r²SCAN+rVV10 gives Co4Mn3Fe [Im-3m] a formation energy from the elements of -0.21 eV/atom.
r²SCAN+rVV10 predicts that the NiTe2 (0001) (P-3m1)/Nb5Se4 (100) (I4/m) interface has a W_sep of 0.327 J/m², a shortest nearest-neighbor distance across the interface of 2.87 angstrom and a contact potential of 0.652 eV.
rev-vdW-DF2 predicts that HfMoS3Te [P3m1] has a compression modulus of 46 GPa.
HSE06 predicts that CaMn2SnO6 [R3] (remark: doubtful) has a calculated width of the largest electronic gap close to E_F of 2.118 eV.
r²SCAN+rVV10 predicts that C4H6CuN3 [I-42d] has an atomic volume of 8.7 Å³/atom. As measured, C4H6CuN3 (I-42d) has a volume of 9.29 Å³/atom (293 K, diffraction).
r²SCAN with HSE06 band edges predicts that a V_{P} center in LaPS [Pnma] (in the growth regime where the defect forms most readily) (remark: further charges may be stable) has a defect formation energy E^f for a mid-gap Fermi level of 1.23 eV.
r²SCAN+rVV10 gives Tl2GeCl4 [I4/mmm] an E_hull of 64 meV atom⁻¹, a cohesive energy per atom of 3.07 eV/atom, a theoretical density of 5.01 g/cm^3 and a ΔE_f with SOC of -1.015 eV/atom.
r2SCAN gives L21 Ni2NbSn a C11 of 215 GPa, a C12 of 177 GPa and a C44 of 83.7 GPa.
r2SCAN predicts that NiGaGe [R-3m] has a mean Bader charge on nickel atoms of -0.50 e, a mean Bader charge on gallium atoms of 0.38 e and a mean Bader charge on germanium atoms of 0.12 e.
PET-MAD-S 1.6 (machine-learned potential) predicts that FrK2TaO4 [I-42m] has a lowest Γ-point phonon frequency excluding acoustic modes (imaginary reported as negative) of 49.95 cm^-1.
HSE06 gives ZrRu2N [P4/nmm] (remark: doubtful; without LO-TO splitting) a highest Γ-point phonon frequency of 604 cm^-1.
r²SCAN+rVV10 predicts that the RbSmO2 (0001) (R-3m)/BaPdS2 (110) (Cmcm) interface has a W_sep of 0.31 J/m², a shortest nearest-neighbor distance across the interface of 3.06 angstrom and a dipole-induced potential shift at the interface of -1.24 eV.